Q: What does r2SCAN+rVV10 with HSE06 band edges give for a Te antisite on the Zn site in tetragonal Zn3BeTe4 (I-42m) (2a site at (0, 0, 0))?
A: The emission width at 300 K (hole capture at charge -1) is 0.45 eV.

Q: What does HSE give for orthorhombic NaNb2O4(PO4) (P212121)?
A: The calculated least direct gap is 4.10 eV and the calculated band gap with spin-orbit coupling is 3.94 eV.

Task: estimate the r²SCAN result for Sr3AtO7 (Cm).
Answer: formation energy -1.8 eV/atom

Q: What does r2SCAN+rVV10 give for RbAu2SbSe4 (I222)?
A: The electron mass (along a) is 0.66 m_e, the electron mass (along c) is 0.80 m_e and the electron mass (along b) is 0.87 m_e.

Q: What does r²SCAN give for monoclinic Ni4PdCu (C2/m)?
A: The log moment slope with log volume is 0.97 and the hydrostatic bulk modulus is 196 GPa.

Q: What does r²SCAN give for tetragonal Fe4Al3 (I4/mmm) ([001] axis strained by +4.5%, remaining dimensions unchanged)?
A: The lowest optical phonon at the zone centre (negative if imaginary) is 120.5 cm⁻¹.

Task: estimate the HSE result for trigonal PbSnSb2Te2 (P3m1) (remark: without spin-orbit coupling).
Answer: calculated band gap 0.3 eV

Q: What does r²SCAN give for tetragonal CaCoIrAs2 (I-4m2)?
A: The formation energy is -0.6 eV/atom.

Task: estimate the r²SCAN result for monoclinic MnCo3B4 (Pm).
Answer: largest atomic moment 2.19 μB, magnetisation 0.42 T, size of the spin polarisation at Fermi level 64 % and lead of parallel spins over the best other order 12 meV per magnetic atom
In experiments on Co0.75Mn0.25B (alloy, Pnma), the saturation moment per atom is 0.2646 μB (VSM).

Task: estimate the r2SCAN with HSE06 band edges result for the O vacancy in monoclinic Li3NbO4 (P2/c) (at (x, y, z) = (0.26, 0.14, 0.02), Wyckoff 4g).
Answer: transition level above valence band (+2/+1) 3.82 eV and transition level below conduction band (+2/+1) 1.66 eV

Task: estimate the r²SCAN result for tetragonal TmCuSb2 (P4/nmm).
Answer: absorption of a small sphere in water (400 to 700 nm) 12 μm²/μm³ and absorption of a small sphere in water (700 to 1350 nm) 6.0 μm²/μm³

Q: What does r²SCAN give for a NbPt2/CdS (10-10) Schottky junction?
A: The interface energy is 1.30 J/m².